orthorhombic Ga2S5Si in Cmc2_1
functional: r2SCAN+rVV10
cell volume per atom: 21.4 Å^3/atom

tetragonal cobalt gallium germanide (Co5Ga4Ge) in P4/mmm
functional: r2SCAN meta-GGA
magnetic polarization J: 0.11 T
P(EF): 10 %

tetragonal francium ytterbium fluoride (Fr2YbF4) in I4/mmm
functional: r2SCAN meta-GGA
ε′(633 nm): 1.9
imaginary part of the dielectric function at 633 nm: 0.37

rhombohedral Bi2GeTe4 in R-3m, -1% uniaxial strain along [0001]
functional: r2SCAN+rVV10
cell volume per atom: 32.3 Å^3/atom
observed: unstrained Bi2GeTe4 (R-3m): volume = 29.61 Å³/atom (diffraction)

BaCaMgAsP in Cmc21
functional: r2SCAN and r2SCAN+rVV10
static k value: 16.1

cubic lead zirconium titanium oxide (Pb2ZrTiO6) in Fm-3m
functional: DFT-LDA
calculated bandgap: 2.26 eV

bulk 2H-MoS2, H interstitial migration, singly positive
functional: r2SCAN meta-GGA
migration energy for two-dimensional diffusion in the (0 0 1) plane: 0.19 eV
upper bound on the 3D migration barrier: 0.89 eV

monoclinic iron oxide (Fe5O8) in C2/m, at 300 K
functional: r2SCAN+U
median mean free path of heat-carrying phonons: 27 nm
median vg of heat-carrying phonons: 3.5 km s⁻¹
thermal-conductivity-weighted median phonon lifetime: 6.9 ps

tetragonal Sr-Mg-In-Ga compound Sr2MgIn3Ga4 in P-4m2
functional: r2SCAN meta-GGA
mean Sr Bader volume: 21.0 Å3
mean Mg Bader volume: 8.2 Å3
mean In Bader volume: 28.2 Å3
mean Ga Bader volume: 27.7 Å3

cubic barium platinum nitride (Ba3PtN) in Pm-3m
functional: vdW-DF-cx
DOS near EF (about ±0.2 eV): 0.574 states/eV per atom

rhombohedral ordered Cd0.5Zn0.5Se(11-20) slab in R3m, CdZnSe2-terminated, with CdZnSe2 beneath, from the bulk band edges
functional: HSE06 hybrid DFT
conduction band minimum below the vacuum level: 4.36 eV

InAlAs (In content 68.75%)/In0.8125Al0.1875As0.9375P0.0625 heterojunction, pseudomorphic on In0.8125Ga0.1875As(110)
functional: HSE06 + spin-orbit coupling
electron barrier from the first layer into the second layer: -0.102 eV
hole barrier from the first layer into the second layer: -0.011 eV
calculated band gap Eg of the first layer: 0.864 eV
calculated band gap Eg of the second layer: 0.751 eV